Formula, Space group, System, Method, Remark, Result, experiment
InAl₂N₃, Cmc2₁, -, r²SCAN, -, mean longitudinal polar phonon 89 meV, -
CaRu₂O₆, P-31m, -, r²SCAN, -, electron mass (in the ab plane) 8.0 m_e; electron mass (along c) 2.3 m_e, -
Pd(001) on Al2SiO5(101) (andalusite structure), -, -, r2SCAN+rVV10, -, spacing 1.56 Å, -
F-43m BeSe(110) on I41/amd SrCu2O2(100), -, -, r2SCAN+rVV10 with HSE06 band edges, -, valence offset (film less substrate) -1.90 eV; conduction offset (film less substrate) -1.65 eV, -
BaScBi, I4/mmm, -, r2SCAN+rVV10, -, field gradient Vzz (Ba) 0.18 ×10²¹ V/m²; field gradient's asymmetry (Ba) 0.00; quadrupole coupling size (Ba) 1.04 MHz; highest NQR line (Ba) 0.521 MHz; field gradient Vzz (Sc) 2.93 ×10²¹ V/m²; field gradient's asymmetry (Sc) 0.69, -
Sr₃FeSn₂O₉, P-3m1, -, r2SCAN+rVV10, -, density of states within about 0.4 eV of the Fermi level 0.092 states/eV per atom; spin polarisation near the Fermi level 99.13 %; largest spin moment on one atom 3.415 μB, -
Ba2IrO4, I41/acd, "(101) surface, ending in O over BaO and Ir", r²SCAN, -, moment within spheres of topmost atoms (Ir) 1.06 μB, -
rock-salt potassium chloride, -, -, GW (G0W0 from HSE06), -, computed band gap 8.4 eV, "band gap = 8.5 eV (rock-salt, approximate)"
ordered Ba₀.₂₅Sr₀.₇₅ZrO₃, Pm, calculated at 300 K, r²SCAN, -, frequency below which heat is carried in 100 nm grains (50%) 90 cm-1; frequency below which heat is carried in 100 nm grains (90%) 331 cm-1, -
ScMo₂B₆, R-3m, -, r²SCAN, -, shear modulus 236 GPa; Young's modulus 546 GPa, -
MnCr₂VTe₆, R3, -, r2SCAN+rVV10, -, "sizes of spin moments (with spin-orbit coupling, Mn) 3.98 μB; sizes of spin moments (with spin-orbit coupling, Cr) 3.27 μB; sizes of spin moments (with spin-orbit coupling, V) 2.23 μB; sizes of spin moments (with spin-orbit coupling, Te) 0.19 μB; net spin moment (with spin-orbit coupling) 12.14 μB per formula unit", -
Ca2HgO2Cl2, C2/m, -, r²SCAN, -, lowest optical phonon at the zone centre (negative if imaginary) 92.04 cm⁻¹; mean electronic relative permittivity 3.281; long-wavelength refractive index (mean over directions) 1.811, -
a-Si₄₆N₃₃H₂₁ (2.543 g/cm3), -, -, r2SCAN+rVV10, a learned potential made the glass; this method failed its lab check; its conductivities tend to be low, Allen-Feldman thermal conductivity (600 K) 1.10 W/(m K), -
CeGeO4, I41/a, -, r²SCAN, -, formation energy -2.7 eV/atom, -
YPt₇Sn₂Ge₂, I4/mmm, -, r²SCAN, -, mean Bader basin volume (Y) 12.0 Å³; mean Bader basin volume (Pt) 21.5 Å³; mean Bader basin volume (Sn) 21.2 Å³; mean Bader basin volume (Ge) 16.7 Å³, -
La3GeN, P4/mbm, -, r2SCAN+rVV10, -, volume 25 Å³/atom, -
HfTiFe, Imma, -, r²SCAN, -, volume 16 Å³/atom, -
BN/SnSe bilayer, -, -, r2SCAN+rVV10, -, binding energy 16.3 meV/Å²; spacing 3.50 Å; interface dipole -0.249 eV, -
LaP5, P21/m, -, r²SCAN, -, elastic constant (C44) 27.9 GPa; elastic constant (C55) 34.4 GPa; elastic constant (C66) 32.0 GPa; elastic constant (C15) -9.7 GPa; elastic constant (C25) -9.0 GPa; elastic constant (C35) -21.0 GPa, -
LiAsF6, R-3, electrons, r2SCAN+SOC, -, Seebeck coefficient at 900 K (doping 1e+18 per cm³) -662 μV/K; Seebeck coefficient at 900 K (doping 1e+19 per cm³) -464 μV/K; Seebeck coefficient at 900 K (doping 1e+20 per cm³) -270 μV/K; Seebeck coefficient at 900 K (doping 1e+21 per cm³) -105 μV/K, -
C₂₆H₃₂Cd₂N₆O₁₂, P-1, -, r2SCAN+rVV10, -, gap slope with pressure -87.4 meV/GPa; computed gap slope with log volume 1.38 eV; computed least direct gap slope with log volume 1.45 eV; hydrostatic bulk modulus 15.8 GPa, -
In4AlP3Sb2, I-4m2, "Ti substituting for In (next to 4 P), 1 in 12", r²SCAN, -, net spin moment of the cell 1 μB; largest spin moment on one atom 0.800 μB, -
Zr₃Ge₂SiN₈, R3m, -, r²SCAN, -, volume 12 Å³/atom, -
TiMnCoSi, F-43m, -, r²SCAN, -, vibrational free energy (50 K) 53 meV/atom; vibrational free energy (100 K) 52 meV/atom; vibrational free energy (200 K) 45 meV/atom; vibrational free energy (298 K) 28 meV/atom; vibrational free energy (600 K) -61 meV/atom; vibrational free energy (1000 K) -237 meV/atom, -
barium nickel fluoride (BaNiF₄), Cmc2₁, -, RPBE, in its own antiferromagnetic order, net magnetic moment 0.0 μB/atom, -
YScAgAl, F-43m, -, r²SCAN, -, plasma frequency 3.24 eV; rms Fermi velocity 3.98 ×10⁵ m/s; resistivity times mean free path 19.4 ×10⁻¹⁶ Ω m², -
RuAl (100)/SnO₂ (110) interface, -, -, r2SCAN+rVV10, this method failed a lab check: work of separation, work of separation 2.37 J/m², -
I-copper tungsten selenide, -, -, r2SCAN+SOC, "The undoped crystal's own electrons and holes change the coefficient by 10 μV/K or more up to 10¹⁸ per cm³ at 900 K, and the second set's often at heavier doping and lower temperature too. Those values hang on the gap, and on giving electrons and holes the same relaxation time. r2SCAN usually makes a gap too narrow. HSE06 gives these bands a gap of 1.89 eV", undoped conductivity over relaxation time (900 K) 0.0035 ×10¹⁸ per Ω m s, -
CoGe(BO₃)₂, R-3, -, HSE, -, sizes of the largest moments within atomic spheres (Co) 2.67 μB, -
PdCoO₂ delafossite, -, "Ga on the Pd site (Ga_Pd), 1-in-7 replacement", PBEsol+DMFT, -, largest lasting moment of a d shell in the paramagnet 0.090 μB; largest instantaneous moment of a d shell 1.020 μB, -
Sc₈Te, P-62m, -, r²SCAN, -, superconducting gap 0.027 meV; London penetration depth 97 nm; coherence length 1300 nm; Sommerfeld coefficient with phonon enhancement 30 mJ/(K² mol of formula units); states of both spins at Fermi level 1.03 per eV per atom; plasma energy 2.4 eV, -
wurtzite-derived beryllium silicon nitride, -, +0.8% biaxial strain parallel to (001), r²SCAN, -, volume 8 Å³/atom, unstrained BeSiN2 (Pna21): volume = 8.36 Å³/atom (diffraction)